Computed values

With r2SCAN meta-GGA, we obtain for Au1 Pd5 Sn4 (space group Immm) a formation enthalpy of -0.4 eV per atom.
With r²SCAN+rVV10, we obtain for Br2 Cl4 Po1 Rb2 (space group I4/m) a Rb 4p PDOS per atom integrated over occupied states of 6.0, an occupied Rb 4p band centre relative to the VBM of -9.14 eV, a Po 6p PDOS per atom integrated over occupied states of 2.5, a Br 4p PDOS per atom integrated over occupied states of 5.5, an occupied Br 4p band centre relative to the VBM of -1.27 eV and a Cl 3p PDOS per atom integrated over occupied states of 5.5.
Calculations on Ba1 Cr1 O4 (space group I4$_{1}$/a) with HSE06 hybrid DFT yield a computed direct gap E$_{g}$,dir of 4.209 eV and a harmonic mean of the directional hole effective masses of 2.411 m0. When Ba1 Cr1 O4 (Pnma) is measured, the band gap is 2.63 eV.
With r2SCAN meta-GGA, we obtain for Ag1 Cu3 Ru2 (space group Amm2) a DOS near E$_{F}$ (about ±0.2 eV) of 1.128 states/eV per atom.
Calculations on BaRuSbO6 (space group P312) with r2SCAN meta-GGA yield a convex hull distance ΔE$_{hull}$ of 26 meV/atom, a cohesive energy of the solid of 4.95 eV per atom, a density of 5.44 g/cc and a formation enthalpy with spin-orbit coupling of -1.840 eV per atom.
Calculations on ordered Ga$_{0.25}$In$_{0.75}$As$_{0.5}$P$_{0.25}$Sb$_{0.25}$ (space group Cm) with HSE12s yield an average electron effective mass of 0.04 m0.
With r2SCAN meta-GGA, we obtain for Y2AgGa (space group Fm-3m) a formation enthalpy of -0.5 eV per atom.
Calculations on CaMgAg (space group Pnma) with r2SCAN meta-GGA yield an elastic constant C$_{44}$ of 28.0 GPa, an elastic constant C$_{55}$ of 14.9 GPa and an elastic constant C$_{66}$ of 26.7 GPa.
With mBEEF, we obtain for ordered PtAl$_{0.25}$Ga$_{0.75}$Ge (space group P$\bar{4}$3m) a computed energy band gap of 0.0 eV.
With HSE06 hybrid DFT, we obtain for Bi2 Mg1 Sn1 (110) (space group I$\bar{4}$2d) (11.9 Å thin film) a valence band maximum below the vacuum level of 4.7 eV.
With HSE06 hybrid DFT, we obtain for the Ta$_\text{Zr}$-N$_\text{O}$ complex in m-ZrO$_{2}$ a metastable (5+/4+) CTL above the VBM of 1.39 eV, a metastable (5+/4+) CTL below the CBM of 3.82 eV, a metastable (4+/3+) CTL above the VBM of 1.07 eV, a metastable (4+/3+) CTL below the CBM of 4.14 eV, a metastable (3+/2+) CTL above the VBM of 1.75 eV and a metastable (3+/2+) CTL below the CBM of 3.46 eV.
With r2SCAN meta-GGA, we obtain for AcIrBeN (space group P4/nmm) a η$_{Q}$(Ac) of 0.00, a main component V$_{zz}$ of the EFG tensor at Be of -0.83 ×10²¹ V/m², a η$_{Q}$(Be) of 0.00, a Be NQCC (absolute value) of 1.06 MHz and a highest zero-field quadrupole resonance frequency of the Be nuclei of 0.530 MHz.
With HSE06 hybrid DFT, we obtain for Mg2Si (space group Fm-3m) (+1.2% uniaxial strain along [001]) a cell volume per atom of 21 Å3/atom. Experiment gives unstrained Mg2Si (Fm-3m) a volume of 21.22 Å³/atom (diffraction).
Calculations on diffusion of the Be$_\text{B}$-V$_\text{B}$ complex in As1 B1 (space group F$\bar{4}$3m) (zinc-blende, q = -4) with HSE06 hybrid DFT (remark: The guest and the vacancy have formal charges of one sign, so they may repel, and be kept together only by the definition; In r2SCAN a form with the empty site further from the guest, or the host further rearranged, lies up to 0.3 eV below the lowest compact form; The r2SCAN search in 216 sites also met a path whose top is at only about 3.1 eV) yield a migration barrier for 3D percolation of 3.68 eV and an energy of the highest saddle point for an impurity jump of 1.91 eV.
With r²SCAN+U, we obtain for Bi2 Co1 O6 Ti1 (space group R3) a main component V$_{zz}$ of the EFG tensor at Co of 9.55 ×10²¹ V/m², a η$_{Q}$(Co) of 0.00, a Co NQCC (absolute value) of 97.0 MHz, a highest zero-field quadrupole resonance frequency of the Co nuclei of 20.8 MHz, a main component V$_{zz}$ of the EFG tensor at Ti of 2.64 ×10²¹ V/m² and a η$_{Q}$(Ti) of 0.00.
With r²SCAN+rVV10 and r²SCAN, we obtain for As1 Na1 Sr1 (space group P$\bar{6}$2m) a centre wavenumber of the strongest Raman band of 90 cm⁻¹, a strongest Raman peak area as % of total spectral area of 39, a Raman efficiency of the strongest peak of 680 ×10⁻⁹ per cm per sr, a differential Raman cross section per unit volume summed over all lines of 1700 ×10⁻⁹ per cm per sr and a ⟨ε$_{∞}$⟩ of 7.28.
Calculations on Be1 Hg1 Te2 (space group Pna2$_{1}$) with r²SCAN+rVV10 yield a frequency of the highest phonon mode of 467 cm⁻¹, a maximum longitudinal phonon frequency at the Gamma point of 465 cm⁻¹, a mean phonon frequency of 178 cm⁻¹, a Debye temperature from the mean phonon frequency of 341 K, a widest gap in the phonon density of states of 246 cm⁻¹ and a vibrational zero-point energy of 33.1 meV/atom.
With HSEsol, we obtain for Si5C (space group P-6m2) (-3% uniaxial strain along [1-100]) a cell volume per atom of 16 Å3/atom.
Calculations on holes in Cu2 Hg1 S2 Si1 Te2 (space group C2) with HSE06 + spin-orbit coupling yield a thermopower S with 1e+18 carriers/cm³ at 900 K of 613 uV/K, a thermopower S with 1e+19 carriers/cm³ at 900 K of 438 uV/K, a thermopower S with 1e+20 carriers/cm³ at 900 K of 263 uV/K and a thermopower S with 1e+21 carriers/cm³ at 900 K of 137 uV/K.
Calculations on inverse perovskite LiBaF$_{3}$ with r²SCAN+D3 yield a formation enthalpy of -3.8 eV per atom.
With r²SCAN+rVV10, we obtain for C14H6S4 (space group C2/c) a formation enthalpy of 0.1 eV per atom.
Calculations on Eu1 P1 Sn1 (space group P4/nmm) with r²SCAN+rVV10 yield a Eu-site μ$_{spin}$ magnitude (incl. SOC) of 6.62 μ_B and a net spin moment with SOC of 6.66 μB per formula unit.
With r2SCAN meta-GGA, we obtain for Ag1 As3 Ge2 (space group Cc) an average distance d$_{avg}$ from As to the 4 nearest atoms of 2.497 angstrom.
Calculations on FeCrF5 (space group P-1) with r²SCAN+U yield an average electron effective mass of 1.50 m0.